## CuSbO3F in P-1
r2SCAN+U results
cell volume per atom: 12.1 Å³ per atom

## CeThSn6 in P4/mmm
r2SCAN results
cell volume per atom: 26.6 Å³ per atom

## CaBeZr2N4 in Cmcm
r2SCAN results
cell volume per atom: 11.8 Å³ per atom

## SnSiC in P-3m1, -1.5% uniaxial strain along [1-100]
r2SCAN results
cell volume per atom: 17.7 Å³ per atom

## CeNiSi in I41md
r2SCAN results
cell volume per atom: 18.7 Å³ per atom

## HfPd14In in P4/mmm
r2SCAN results
cell volume per atom: 15.4 Å³ per atom

## CdZn5SSe5 in P3m1
Stillinger-Weber (force field) results
cell volume per atom: 23.1 Å³ per atom

## Ti8Ru3Pd in P4/mmm
r2SCAN results
cell volume per atom: 15.3 Å³ per atom

## RbKNaCuF6 in F-43m
vdW-DF2 results
cell volume per atom: 15.1 Å³ per atom

## Sr6Sn2NSe in Fm-3m
r2SCAN+rVV10 results
cell volume per atom: 32.7 Å³ per atom

## TiHf2VO8 in C222
PBEsol results
cell volume per atom: 12.4 Å³ per atom

## CoNb2Si2 in C2/m
PBEsol results
cell volume per atom: 13.9 Å³ per atom

## double perovskite Sr2TbRuO6
r2SCAN results
cell volume per atom: 13.8 Å³ per atom
measured: volume = 13.80 Å³/atom (diffraction)

## lanthanum disilicate in P1
r2SCAN results
cell volume per atom: 13.4 Å³ per atom
measured: La2Si2O7 (P-1): volume = 13.17 Å³/atom (diffraction)

## YGeO3 in P4_12_12, spin-unpolarized
r2SCAN results
cell volume per atom: 13.7 Å³ per atom

## Na2CaPbBr6 in R3
r2SCAN+rVV10 results
cell volume per atom: 31.4 Å³ per atom